- calcium platinum fluoride CaPtF6 (P-31c): r2SCAN electron Frohlich coupling 8.27, hole Frohlich coupling 9.71, mean longitudinal polar phonon 51 meV
- I6 O18 Rb2 Zr1 (R-3), 600 K: r2SCAN lattice thermal conductivity within one 100 nm grain (a) 0.81 W/(m K), lattice thermal conductivity within one 100 nm grain (b) 0.81 W/(m K), lattice thermal conductivity within one 100 nm grain (c) 0.79 W/(m K)
- junction between PbSn0.25Ti0.75O3 and KTaO3 on GdScO3(001): a dielectric-dependent hybrid + spin-orbit coupling hole barrier from the first layer into the second 1.026 eV, calculated first layer's gap 2.593 eV, calculated second layer's gap 3.798 eV
- SiO2 (C2221), +3% uniaxial strain along [001]: optB88-vdW volume 14.7 Å³ per atom [experiment: unstrained SiO2 (C2221): volume 15.08 Å³/atom (diffraction)]
- KBaHg6 intermetallic (P-6m2): r2SCAN states at Fermi level with spin-orbit coupling 0.51 per eV per atom
- Cu3TaTe2Se2 (Cmm2), holes: r²SCAN + spin-orbit coupling highest power factor over relaxation time (with a coefficient of at least 100 microvolt per K, 300 K) 2.6 ×10¹⁰ W/(m K² s)
- yttrium magnesium ruthenium boride Y2MgRu5B2 (P4/mbm): r2SCAN interband ε2 (3 eV) 13, interband ε2 (5 eV) 9.2
- Ba8RhIr2 intermetallic (C2/m): r²SCAN+rVV10 calculated band gap 0.00 eV
- silver tin indium telluride AgSn2InTe4 (P2/m): r2SCAN shortest distance from In to its first shell of neighbours 3.054 Å, longest distance from In to its first shell of neighbours 3.076 Å
- a-Ge20Se6Te74: r²SCAN+rVV10 (remark: a learned potential made the glass; this method failed its lab check; its conductivities tend to be low) Allen-Feldman thermal conductivity (100 K) 0.117 W/(m K), Allen-Feldman thermal conductivity (150 K) 0.120 W/(m K), Allen-Feldman thermal conductivity (200 K) 0.122 W/(m K), Allen-Feldman thermal conductivity (250 K) 0.123 W/(m K), Allen-Feldman thermal conductivity (400 K) 0.123 W/(m K), Allen-Feldman thermal conductivity (500 K) 0.123 W/(m K)
- Br1 F8 H2 Sr1 (P-1): r²SCAN shifted to the HSE06 gap refractive index at long wavelengths 1.66, electronic permittivity 2.75, refractive index at 589 nm 1.80, birefringence at long wavelengths 0.151, birefringence at 589 nm 0.226, onset of direct absorption at 1 per μm 2.26 eV
- Br1 N1 Sr2 (R-3m): rev-vdW-DF2 calculated band gap 1.84 eV
- manganese tin oxide MnSnO4 (Cmmm): r²SCAN+U shifted to the HSE06 gap refractive index at long wavelengths 2.34, electronic permittivity 5.47, refractive index at 589 nm 2.47, birefringence at long wavelengths 0.260, birefringence at 589 nm 0.307, onset of direct absorption at 1 per μm 3.19 eV
- Ca2La2Ir intermetallic (P2/m), rhodium replacing iridium (Rh_Ir), 1 out of 6: r2SCAN lattice constant a 5.605 Å, lattice constant b 5.606 Å, lattice constant c 5.890 Å, mean distance from the doped site to its 6 nearest neighbours 2.855 Å, change in volume per atom -0.081 %
- Ac1 Ag1 H1 P1 (P4/nmm): SevenNet-0 (machine-learned potential) lowest optical phonon at the zone centre (negative if imaginary) 56.54 cm⁻¹
- Fe2 O12 Se4 Sr1 (P2/m): r²SCAN+U volume 14.5 Å³ per atom
- Al2 As1 Co2 Ga1 Mn2 Sr1 (P4mm): r2SCAN largest atomic moment 3.62 μB, magnetisation 0.00 T, size of the spin polarisation at Fermi level 0.00 %, lead of parallel spins over the best other order -95.6 meV per magnetic atom
- amorphous Hf2Si2O5N2, interstitial C, mean over sites: HSE06 (remark: this method missed its lab check in oxides; a learned potential made the glass) vertical level above valence band (charge +3 to +2) 2.83 eV, vertical level below conduction band (charge +3 to +2) 1.63 eV, vertical level above valence band (charge +2 to +1) 3.58 eV, vertical level below conduction band (charge +2 to +1) 0.82 eV, vertical level above valence band (charge +1 to +2) 0.80 eV, vertical level below conduction band (charge +1 to +2) 3.58 eV
- Cl4 Gd3 La1 O4 (Amm2): r2SCAN nearest neighbours (Gd–O) 2.26 Å, nearest neighbours (La–O) 2.36 Å, nearest neighbours (La–Cl) 3.10 Å, nearest neighbours (Gd–Cl) 3.11 Å
- K8Sb2Se (Immm): r2SCAN bulk modulus 14 GPa
- LiZrNiIn intermetallic (F-43m), temperature: 600, bands: hse06, carriers: holes, doping: 19: AMSET without the carriers' screening of phonons (r²SCAN's bands fitted to HSE06's, with spin-orbit coupling) Seebeck coefficient with 10¹⁹ holes per cm³ at 600 K by AMSET 521 μV/K, peak power factor with holes at 600 K by AMSET 90.1 μW/(cm K²), peak power factor with holes at 600 K by AMSET along the best axis 90.1 μW/(cm K²), ratio of the best axis's peak power factor with holes at 600 K by AMSET to the worst axis's at that doping 1.0, peak figure of merit with holes at 600 K for an assumed lattice 2.34
- Se4 Te2 V1 W2 (P3m1): rVV10 volume 23.5 Å³ per atom
- gadolinium cobalt silicide GdCo9Si2 (I41/amd), palladium replacing cobalt (Pd_Co) (12-fold site), 1 out of 18: rMS-RPBEl (remark: doubtful: it includes the strain energy of another functional's geometry) substitution energy -0.59 eV
- barium cerium chromium nitride BaCeCrN4 (P21/m): r2SCAN electron mass (along b) 7.7 m_e, electron mass (at 19° from [10−1]) 9.7 m_e
- zirconium vanadium niobium nitride ZrVNbN3 (P3m1), in the unit cell of ZrTiNbN3: r2SCAN lowest optical phonon at the zone centre (negative if imaginary) 105.5 cm⁻¹
- LaPTe (Pnma): r²SCAN+rVV10 reflectance (450 nm) 43 %, reflectance (550 nm) 38 %, reflectance (633 nm) 38 %, reflectance (650 nm) 38 %
- gallium bismuth arsenide Ga8BiAs7 (F-43m): HSE06 with spin-orbit coupling narrowing of HSE06's band gap by spin-orbit coupling 0.32 eV
- Cd2HgO3 (R-3m): MACE-MPA-0 (machine-learned potential) shear modulus (Hill average) 17.80 GPa, Young's modulus (Hill average) 50.15 GPa, Poisson's ratio (Hill average) 0.409
- vanadium tin sulfide VSnS4 (Imma), (110) slab, film thickness 4.9 Å: PBEsol net moment 0.04 μB per atom
- Ge2 Sb2 Ti1 Zr1 (P4mm): r2SCAN elastic constant (C11) 196 GPa, elastic constant (C12) 64.5 GPa, elastic constant (C13) 53.7 GPa, elastic constant (C33) 217 GPa, elastic constant (C44) 81.7 GPa, elastic constant (C66) 106 GPa
- Y2Ni5Pt5 (Pmmm): r2SCAN states at Fermi level with spin-orbit coupling 0.69 per eV per atom, cohesive energy with spin-orbit coupling 5.32 eV/atom
- orthorhombic Ni2Si(100) deposited on orthorhombic ZnAs(100): r²SCAN+rVV10 (remark: this method failed a lab check: work of separation) work of separation 2.36 J/m²